{"formula": "SmZn (Pm-3m, 2 atoms per cell, diffraction)", "source": "lab-measured", "volume of the conventional unit cell [Å³]": 47.52}